According to r²SCAN with HSE06 band edges, a N-on-O substitution (N_O) in PtZnLa2O6 (No. 14) (Wyck. 4e, frac. coords 0.26 0.7 0.05, defect's lowest-energy growth limit) has a defect formation energy with E_F halfway between the VBM and CBM of 3.88 eV.

According to r²SCAN, Na2CaPbF6 (R3) has a distance to the convex hull of 51 meV atom⁻¹, an atomization energy per atom of 4.40 eV/atom, a mass density of 4.43 g/cm³ and a formation energy with SOC of -3.134 eV/atom.

According to r²SCAN+U, Na2MnCl4 (Pbam) has a mean on-site interatomic force constant (IFC) for Na of 30 N/m, a mean on-site interatomic force constant (IFC) for Mn of 84 N/m and a mean on-site interatomic force constant (IFC) for Cl of 55 N/m.

According to r²SCAN, AuCoFe2N (No. 123) has a volume-normalized absorption cross section of a small nanosphere in water (400–700 nm) of 15 μm²/μm³ and a volume-normalized absorption cross section of a small nanosphere in water (700–1350 nm) of 5.7 μm²/μm³.

According to r²SCAN, PtPd2BaAs2 (No. 139) has a volume-normalized absorption cross section of a small nanosphere in water (400–700 nm) of 19 μm²/μm³ and a volume-normalized absorption cross section of a small nanosphere in water (700–1350 nm) of 12 μm²/μm³.

According to GGA-PBEsol, Au2GaSb (No. 166) (remark: without LO-TO splitting) has a top zone-centre optical mode of 164 1/cm.

At the r²SCAN level, ZnNi2Hf (No. 225) shows a CIE L* of 76, a CIE a* of -12, a b* value of 15 and a chroma C* of 19.

At the r²SCAN level, Pd2LaP2 (No. 129) shows an electronic density of states at the Fermi level N(E_F) of 0.29 per eV per atom.

According to HSE, a Ga-on-La substitution (Ga_La) in La20Al20O60 glass (remark: this method failed its lab check; a learned potential made the glass; the carrier often lies away from the defect) has a SD of the (+1/0) level above E_V over sites of 0.24 eV.

According to r²SCAN, a single germanium impurity atom in NbP (No. 109) (remark: it replaces P) has a heat of solution ΔH_sol at the solubility limit of 0.68 eV and a solute misfit volume of 3.8 Å³ per solute atom.

According to r²SCAN, PtSnO4 (No. 65) (biaxial ε_∥ = -0.75%, (100) plane) has a lattice parameter a of 6.557 Å, a length of lattice vector b of 6.550 Å, a lattice constant c of 3.174 Å, a mass density of 9.204 g/cm³, a mean nearest-neighbor separation of 2.005 Å and a shortest Pt–neighbor distance in the first coordination shell of 1.993 Å.

At the PBE0 level, Sn on In's site next to a vacancy of O in bixbyite In2O3 (Ia-3) shows a pairing energy (Sn_In (q = +1) + V_O (q = +2) ⇌ (Sn_In-V_O) (q = +3), > 0 is attractive) of -0.94 eV.

At the r²SCAN level, MgPd6Pt (P4/mmm) shows an unscreened plasma energy of the conduction electrons of 4.87 eV, a lowest principal unscreened plasma frequency of 4.74 eV, a plasmonic quality factor −ε_1/ε_2 at 633 nm of 0.73, a solar absorptance at zero transmittance of 29 %, a T_lum (film thickness 10 nm) of 25 % and a hyperbolic window width of 0.00 eV.

According to r²SCAN, Cu2Ca5N4 (No. 130) has a bulk/shear modulus ratio of 2.06, a longitudinal sound velocity v_L of 6.03 km/s, a shear-wave speed c_s of 3.28 km/s, a Debye sound velocity v_D of 3.66 km/s, a Debye temperature θ_D of 417 K and a κ_ph,min of 1.0 W/mK.

At the HSE level, C9H10N4S2 (P-1) shows a calculated band gap of 4.2 eV.

According to GGA-PBEsol, Cu2Al2Se3S (C2) has a K_0 of 77 GPa.

At the HSE level, BiAlBa2As (No. 11) shows a calculated energy gap including spin-orbit interaction of 0.00 eV.

According to GGA-PBEsol, BaInSb (P3m1) (remark: doubtful) has a static dielectric constant of 32.

At the r²SCAN level, Be4CdMgTe6 (No. 156) shows a lowest Γ-point phonon frequency excluding acoustic modes (imaginary reported as negative) of 24.88 1/cm.

At the r²SCAN level, MoW3Nb2 (No. 65) shows a ⟨V_Bader⟩(Nb) of 14.0 Å^3, a ⟨V_Bader⟩(W) of 18.4 Å^3 and a ⟨V_Bader⟩(Mo) of 15.6 Å^3.

According to r²SCAN, Ca2BiNbO6 (Cmc21) (remark: without LO-TO splitting) has a top zone-centre optical mode of 843 1/cm.

According to rev-vdW-DF2, Sn3ZnCs2Se8 (No. 19) has an atomic volume of 32 Å^3/atom. Experimentally, Sn3ZnCs2Se8 (P212121) has a volume of 32.44 Å³/atom (293 K, diffraction).

According to r²SCAN+rVV10, P-3m1 SnSe2(0001) on a P42/mnm SnO2(110) substrate, coincidence cell 2 has an interface separation energy of 0.353 J m⁻², a shortest film–substrate distance of 2.94 Å and a dipole potential step across the interface of -0.288 eV.

At the HSE level, the neutral Cu interstitial (Cu_i) in Cd5S2Se2Te (No. 1) (periodic cell with 30 atoms) shows a calculated largest gap near E_F of 1.073 eV and a calculated energy gap between occupied and unoccupied states of 0.000 eV.

At the r²SCAN+rVV10 level, CdNa2Te2 (No. 72) shows a DOS effective mass m_d* of the conduction band of 0.20 m_0, an effective density of states in the conduction band at 300 K of 2.3e+18 per cm³, a gap to the next-higher conduction band of 0.48 eV, an effective mass of a hole (m*_h) of 0.72 m_0, a density-of-states mass m_d* for holes of 1.1 m_0 and a N_v at 300 K of 2.8e+19 per cm³.

According to r²SCAN+rVV10, TiMg3Se5 (No. 11) has a mass density of 4.47 g/cm³, an E_hull (compound itself excluded from the hull) of 27 meV atom⁻¹ and an atomization energy per atom of 4.04 eV/atom.

At the HSE06+BSE level, Hf3Ca2O8 (No. 12) shows a binding energy of the first direct exciton of 0.802 eV, an energy of the first bright exciton of 5.236 eV and a refractive index at λ = 589 nm from the Bethe–Salpeter equation of 2.011.

According to r²SCAN, NiCoSi4 (No. 166) has a worst-axis resistivity scaling figure of merit ρ_0 × λ of 15.9 ×10⁻¹⁶ Ω m².

According to r²SCAN with HSE06 band edges, a W-on-As substitution (W_As) in SrAs2O6 (No. 162) (remark: further charges may be stable) has a (+/0) CTL above the VBM of 3.62 eV and a (+/0) CTL below the CBM of 1.97 eV.

According to r²SCAN+U and HSE06, SrMgFeP2O8 (No. 2) has a static dielectric constant of 10.

According to r²SCAN, Ni9Mn2Mg (No. 123) has a Mn 3d contribution to N(E_F) in states per eV per Mn atom of 0.28 and a Ni 3d contribution to N(E_F) in states per eV per Ni atom of 0.51.

According to GGA-PBEsol, Ni3Mo (No. 139) (cell parameters taken from MoPt3) has a N(E) within ~0.2 eV of E_F of 1.114 states/eV per atom, an average v_F of 2.282 10⁵ m/s and a largest on-site spin moment of 0.000 μ_B.